First-principles data

Rb2TlGe2Cl7 [C2/m, #12] by r2SCAN+rVV10 => electron effective mass 0.41 m_e
chalcopyrite InGaAs2, Sn_{In}, in the growth regime where the defect forms most readily by r2SCAN+rVV10 with HSE06 band edges (remark: further charges may be stable) => formation energy with Fermi level at valence band top (charge +1) -0.44 eV, formation energy with Fermi level at valence band top (charge 0) 0.41 eV
LaCd2SnGe [I4mm, #107] by PET-OMat-S (machine-learned potential) (remark: without LO-TO splitting) => highest zone-center phonon 177 cm-1
Nb3Ir2Pd [P4/mmm] by DFT (r2SCAN) => mean Bader charge (Nb) 1.11 e, mean Bader charge (Ir) -1.21 e, mean Bader charge (Pd) -0.91 e
TiFe4Pt [F-43m] by DFT (r2SCAN) => unscreened plasma energy of free electrons 3.00 eV, lowest plasmon 19.24 eV, plasmonic quality −ε1/ε2 at 633 nm 0.12, sunlight absorbed by an opaque piece 38 %, daylight through a 10 nm film 18 %, mean interband ε2 from 800 to 2500 nm 53
MgHfSe2 [P63/mmc, #194] by r2SCAN+rVV10 => bulk modulus 97 GPa
Zn4MnTe4Se [I-4, #82], at 300 kelvin by r2SCAN+rVV10 => cubic forces at classical thermal displacements percent of harmonic 22, four phonon percent of heat carrying phonons scattering 14, tunnelling percent of conductivity 1
Ac2ScInO6 [P21/c, #14] by hybrid DFT (HSE06) => calculated least direct gap 5.82 eV, calculated band gap with spin-orbit coupling 5.45 eV, calculated least direct gap with spin-orbit coupling 5.74 eV
MgZn3Cd6S2Te8 [P1, #1] by PBE0 => calculated smallest direct gap 2.175 eV
Ti4InC2S [P-6m2, #187] by DFT (LDA) (remark: doubtful: it includes the strain energy of another functional's geometry) => formation energy -1.11 eV/atom
TiNb4 [C2/m, #12], uniaxially strained by +0.8% along [100] by DFT (r2SCAN) => longest distance from Ti to its first shell of neighbours 3.288 Å, mean transverse strain -0.278 %
InAlBi2 [I-42d] by r2SCAN+rVV10 (remark: metallic, and in good metals electrons carry most of the heat) => bulk over shear modulus 2.00, longitudinal sound speed 3.23 km/s, transverse sound speed 1.77 km/s, mean sound speed 1.97 km/s, Debye temperature 180 K, minimum lattice thermal conductivity 0.35 W/(m K)
Sc2MnRh5B2 [P4/mbm, #127] by DFT (r2SCAN) => log moment slope with log volume 0.42, hydrostatic bulk modulus 198 GPa
Ag3Zn13 [Amm2, #38] by DFT (r2SCAN) => mean Bader charge (Ag) -0.33 e, mean Bader charge (Zn) 0.08 e
orthorhombic lanthanum scandate [Pnma, #62], Sc_{i} by hybrid DFT (HSE06) => transition level above valence band (+3/+2) 4.40 eV, transition level below conduction band (+3/+2) 1.45 eV, transition level above valence band (+2/+1) 4.85 eV, transition level below conduction band (+2/+1) 1.00 eV, transition level above valence band (+1/0) 5.13 eV, transition level below conduction band (+1/0) 0.72 eV
Rb4GeSe4 [P42/nmc, #137] by r2SCAN+rVV10 => electron effective mass 0.47 m_e
Sc6Rh5Au [Cmmm, #65] by DFT (r2SCAN) => mean Bader charge (Sc) 1.59 e, mean Bader charge (Rh) -1.58 e, mean Bader charge (Au) -1.60 e
V12NiSn3 [Pmmm, #47] by DFT (r2SCAN) => states at Fermi level with spin-orbit coupling 0.91 per eV per atom
Rb2Mg3ScF12 [R-3m, #166] by DFT (r2SCAN) => mean Bader charge (Rb) 0.94 e, mean Bader charge (Mg) 1.79 e, mean Bader charge (Sc) 2.25 e, mean Bader charge (F) -0.79 e
NbZrW2C4 [Imma, #74], Imma chemical order, 46% hetero-pairs by hybrid DFT (HSE06) (remark: doubtful: it includes the strain energy of another functional's geometry) => energy relative to the P2/m order -0.876 meV/atom
CoNi3Si8 [Pm-3m, #221], dilute P dopant by DFT (r2SCAN) (remark: it replaces Si) => heat of solution at saturation 0.87 eV, change of volume 1.7 Å³ per solute atom
RbMgCdF6 [C2/m, #12] by DFT (r2SCAN) => formation energy -2.72 eV/atom
Sr3SmRhO6 [R-3c, #167], interstitial Sr diffusion, ion charge: 2, path: the easiest by r2SCAN on a learned potential's paths => migration barrier 0.31 eV
La2TiZnAs2O2 [P-4m2, #115] by DFT (r2SCAN) => states at the Fermi level per eV per atom of its element (La 5d) 0.24, states at the Fermi level per eV per atom of its element (La 4f) 0.070, states at the Fermi level per eV per atom of its element (Ti 3d) 2.24, states at the Fermi level per eV per atom of its element (Zn 3d) 0.020, states at the Fermi level per eV per atom of its element (As 4s) 0.003, states at the Fermi level per eV per atom of its element (As 4p) 0.25
rhombohedral bismuth telluride [R-3m, #166] by RPBE (remark: it relaxed far from the starting structure; from a calculation that gave no moduli) => elastic constant C11 39.6 GPa, elastic constant C12 9.0 GPa, elastic constant C13 0.4 GPa, elastic constant C33 1.4 GPa, elastic constant C44 0.0 GPa, elastic constant C66 15.3 GPa [experimental value: C11 68.47 GPa (single crystal, 300 K, sound velocity), C12 21.8 GPa (280 K, ultrasound), C13 27.04 GPa (single crystal, 300 K), C33 52 GPa (Brillouin scattering near the c axis), C44 27.4 GPa (at room temperature, on a single crystal), C66 23.35 GPa (single crystal, 300 K, sound velocity)]
CsTmMgS3 [Cmcm, #63] by r2SCAN+rVV10 (remark: 4f levels left out) => energy above hull 37 meV/atom, density 4.29 g/cm³
Sr4MgZn2 [R-3m] by DFT (r2SCAN) => quadrupole coupling size (Zn) 2.33 MHz, highest NQR line (Zn) 0.699 MHz
Co2Ni [Pnma, #62] by DFT (r2SCAN) => density 9.22 g/cm³, energy above competing phases 11 meV/atom, cohesive energy 4.71 eV/atom, states at Fermi level 0.68 per eV per atom
SrAgAs [P63/mmc] by DFT (r2SCAN) (remark: may be too low, without LO-TO splitting) => highest phonon frequency 207 cm-1
CuAg2C3N3Se3 [Cm] by DFT-PBEsol => mean electronic relative permittivity 4.299, long-wavelength refractive index (mean over directions) 2.073
CaSnSe2F [P4/nmm] by r2SCAN+rVV10 => nearest neighbours (Ca–F) 2.34 Å, nearest neighbours (Sn–Se) 2.53 Å
non-crystalline Ge42As28Se30 by r2SCAN+rVV10 (remark: a learned potential made the glass) => density 4.877 g/cm³, Young's modulus 38.6 GPa, mean coordination 3.13, mean bond length 2.464 Å, formation energy -0.0249 eV/atom